Calculated properties

monoclinic Rb3GdP2S8 [P21, No. 4] / r2SCAN+rVV10 / formation energy: -1.26 eV/atom
Ni3Sn [P63/mmc] / DFT-r2SCAN / formation energy: -0.13 eV/atom [measured: formation enthalpy = -97.3 kJ/mol (298 K)]
orthorhombic Ir2GaGe [Pmc21, No. 26], 1 + 1 superlattice / DFT-PBEsol / formation energy: -0.32 eV/atom
ramsdellite titanium dioxide / DFT-r2SCAN / formation energy: -3.27 eV/atom [measured: TiO2 (P42/mnm): formation enthalpy = -943.9 kJ/mol, or -3.261 eV/atom (298 K, CODATA review of thermochemical data)]
tetragonal K3Ta(O2)4 (potassium tetraperoxotantalate) [I-42m, No. 121] / DFT-r2SCAN / formation energy: -1.57 eV/atom
orthorhombic YAgAu [Cmcm, No. 63] / DFT-r2SCAN / formation energy: -0.65 eV/atom
tetragonal Ba2MgZn3Ge4 [P-4m2, No. 115] / DFT-r2SCAN / formation energy: -0.47 eV/atom
LuCoC2 [Amm2] / DFT-PBEsol / formation energy: -0.40 eV/atom
monoclinic P12O25 [P21/m, No. 11] / r2SCAN+rVV10 / formation energy: -2.04 eV/atom
La3AlS [Pm-3m] / MACE-MPA-0 (machine-learned potential) / formation energy: -0.78 eV/atom
triclinic OsF7 (osmium heptafluoride) [P-1, No. 2] / r2SCAN+rVV10 / formation energy: -1.74 eV/atom
Fe3Ni6Al [P21/m] / DFT-r2SCAN / formation energy: -0.20 eV/atom
monoclinic KTlMn2Br6 [C2/c, No. 15] / r2SCAN+U+rVV10 / formation energy: -1.27 eV/atom
rhombohedral ScZr2O2 [R-3m, No. 166] / DFT-r2SCAN / formation energy: -2.41 eV/atom
rhombohedral Yb(OH)3 [R-3, No. 148] / DFT-r2SCAN / formation energy: -1.93 eV/atom
normal spinel magnesium aluminate / DFT-HSE06 / formation energy: -3.10 eV/atom [measured: formation enthalpy = -2310.4 kJ/mol (298 K)]